First-principles data

NaAgSe (Pca21) was studied in r2SCAN, where its density-of-states mass of the electrons equals 0.20 mₑ, its electron mass in the lightest direction equals 0.18 mₑ, its electron mass in the heaviest direction equals 0.23 mₑ, its electrons' distance to the next band at their edge equals 1.29 eV, its density-of-states mass of the holes equals 0.85 mₑ and its hole mass in the lightest direction equals 0.43 mₑ. tetragonal ZnSn4O2(BO3)2 (P-4) was studied in r²SCAN with independent particles and HSE06's gap, at long wavelengths, where its long-wave birefringence by independent particles equals 0.073 and its long-wave refractive index by independent particles equals 2.03. In experiments on ThSi (Pnma), the volume is 24.08 Å³/atom (diffraction). Within r2SCAN, cubic thorium monosilicide (ThSi) (Fm-3m) is found to have a volume of 27.7 Å³/atom. orthorhombic Lu2ReB6 (Pmma) was studied in r2SCAN, where its calculated band gap equals 0.00 eV.